Within DFT-r2SCAN, tetragonal Zn3BeO4 (I-42m, tetragonal) is found to have an atomic volume of 10.3 Å3/atom.
Within r2SCAN+U, tetragonal Ra2NbVO6 (I4/mmm, tetragonal) is found to have an atomic volume of 13.8 Å3/atom.
Within r2SCAN+rVV10, monoclinic Sc6SnBi2Te3 (C2/m, monoclinic) is found to have an atomic volume of 25.8 Å3/atom.
Within DFT-r2SCAN, monoclinic Ba7Sc7F34 (C2/m, monoclinic) is found to have an atomic volume of 16.1 Å3/atom.
tetragonal NbRhPt14 (P4/mmm, tetragonal) was studied in DFT-r2SCAN, where its atomic volume equals 15.3 Å3/atom.
Within DFT-r2SCAN, CuPdS2 (P42/mmc) is found to have an atomic volume of 18.1 Å3/atom.
Within DFT-r2SCAN, a random alloy of Ga1.958Dy0.042O3 (C2/m) is found to have an atomic volume of 10.6 Å3/atom.
Within DFT-r2SCAN, Pd2NbIn (P4/mmm) is found to have an atomic volume of 16.8 Å3/atom.
Within DFT-r2SCAN, orthorhombic ScSi (scandium monosilicide) (Cmcm, orthorhombic) is found to have an atomic volume of 18.1 Å3/atom.
triclinic CoNiPt2 (P-1, triclinic) was studied in PET-OMat-S (machine-learned potential), where its atomic volume equals 13.4 Å3/atom.
cubic Lu3O4 (Fd-3m, cubic) was studied in DFT-r2SCAN, where its atomic volume equals 14.6 Å3/atom.
rhombohedral VCl3 (vanadium(III) chloride) (R-3, rhombohedral) was studied in PET-OMATPES (a learned potential that was trained on r2SCAN), at its own relaxed structure and not DFT's (remark: in space group P-1), where its atomic volume equals 24.7 Å3/atom. Experimentally, it has a volume of 22.62 Å³/atom (diffraction).
Within DFT-r2SCAN, hexagonal Al3BC (P6_3/mmc, hexagonal) is found to have an atomic volume of 12.1 Å3/atom.
Within r2SCAN+rVV10, monoclinic C18H10Cl2N2O4 (P2_1/c, monoclinic) is found to have an atomic volume of 10.1 Å3/atom. As measured, it has a volume of 10.73 Å³/atom (305 K, diffraction).
hexagonal BaCaS2 (P6_3/mmc, hexagonal) was studied in MACE-MPA-0+D3(BJ) (machine-learned potential), where its atomic volume equals 27.2 Å3/atom.
Within DFT-r2SCAN, orthorhombic ScTi5In2 (Amm2, orthorhombic) is found to have an atomic volume of 19.4 Å3/atom.